First-principles data

SbBO3 (space group No. 2), treated as non-magnetic
functional: DFT (r2SCAN)
energy of formation: -1.95 eV/atom

CoInCm2O6 (space group No. 14)
functional: DFT (r2SCAN)
density: 10.46 g/cm³
energy above competing phases: 26 meV/atom
cohesive energy: 5.70 eV/atom

AlRuReO6 (space group No. 102)
functional: PET-OMAD, quasi-harmonic to first order (on a structure that the potential relaxed and DFT didn't)
mean linear thermal expansion at 300 K by a learned potential: 5.0 10⁻⁶/K
mean linear thermal expansion from 300 to 1000 K by a learned potential: 6.8 10⁻⁶/K
mean Grüneisen parameter at 300 K by a learned potential: 1.21
thermal expansion along a at 300 K by a learned potential: 2.3 10⁻⁶/K
thermal expansion along b at 300 K by a learned potential: 2.3 10⁻⁶/K
thermal expansion along c at 300 K by a learned potential: 10.5 10⁻⁶/K

Mo (space group No. 229), (001) biaxial strain, ε = -1.6%
functional: PW91
density of states within about 0.2 eV of the Fermi level: 0.647 states/eV per atom
mean Fermi velocity: 7.855 10⁵ m/s
Drude plasma energy (mean over directions): 8.805 eV
Drude plasma energy (in the basal plane): 8.815 eV
Drude plasma energy (along c): 8.784 eV
resistivity times mean free path, ρλ (mean over directions): 5.818 10⁻¹⁶ Ω m²
lab value: Mo (Im-3m): product of resistivity and mean free path = 7.7 10⁻¹⁶ Ω m² (film, 295 K, by Fuchs' model, Fuchs-Sondheimer fit of resistivity against thickness); unstrained Mo (Im-3m): plasma energy = 7.46 eV (by Drude fit to optical constants), plasma energy = 7.2 eV (295 K, Drude fit)